r2SCAN+rVV10 predicts that K3Ce2ZrS6 in C2/m has a maximum spin moment within an atomic sphere of 1.01 μ_B. r2SCAN meta-GGA gives Li3RuCl8 in C222 a maximum spin moment within an atomic sphere of 1.67 μ_B. r2SCAN meta-GGA predicts that Ti3Cr2Ga6 in Pmmn has a maximum spin moment within an atomic sphere of 2.81 μ_B, a mean spin-splitting energy over the uppermost 1 eV of the occupied bands of 0.055 eV, a mean spin-splitting energy over the first 1 eV of the unoccupied bands of 0.043 eV, a highest degree of spin polarisation of an electric current of 5 % and a min E(other magnetic orders) − min E(altermagnetic orders) of 24 meV per magnetic atom. r2SCAN meta-GGA predicts that Sc5Mg4 in I4/mmm has a maximum spin moment within an atomic sphere of 0.61 μ_B. r2SCAN+rVV10 gives Cs2NbBr4F2 in C2/m a maximum spin moment within an atomic sphere of 0.41 μ_B. r2SCAN meta-GGA predicts that ScFe3C in Pm-3m has a maximum spin moment within an atomic sphere of 2.02 μ_B. r2SCAN+rVV10 predicts that NiCrTe4 in C2/m has a maximum spin moment within an atomic sphere of 2.94 μ_B. r2SCAN meta-GGA gives Ta7Fe6B8 in P6/m a maximum spin moment within an atomic sphere of 1.64 μ_B. r2SCAN meta-GGA gives Co5Ge3 in C2/c a maximum spin moment within an atomic sphere of 1.48 μ_B and a min E(other magnetic orders) − min E(altermagnetic orders) of -44 meV per magnetic atom. r2SCAN meta-GGA predicts that Nb2Co3B2 in C2/m has a maximum spin moment within an atomic sphere of 1.30 μ_B. Experimentally, CuGaCr4S8 (F-43m) has an ordered moment of 2.47 μB (for Cr, 2 K, powder neutron diffraction). r2SCAN meta-GGA predicts that A-site-ordered spinel CuGaCr4S8 has a maximum spin moment within an atomic sphere of 2.73 μ_B and a min E(other magnetic orders) − min E(altermagnetic orders) of -23 meV per magnetic atom. r2SCAN meta-GGA predicts that La4CoSb in P21/m has a maximum spin moment within an atomic sphere of 0.11 μ_B. r2SCAN meta-GGA gives CaY5Al3 in P63/mcm a maximum spin moment within an atomic sphere of 0.25 μ_B. r2SCAN meta-GGA gives ScZrTi2Bi2 in I4mm a maximum spin moment within an atomic sphere of 0.87 μ_B and a min E(other magnetic orders) − min E(altermagnetic orders) of -70 meV per magnetic atom. r2SCAN meta-GGA predicts that Hf2Ta5Fe6 in R-3m has a maximum spin moment within an atomic sphere of 2.25 μ_B. r2SCAN+rVV10 predicts that CsCoPuSe3 in Cmcm has a maximum spin moment within an atomic sphere of 4.61 μ_B and a min E(other magnetic orders) − min E(altermagnetic orders) of -35 meV per magnetic atom.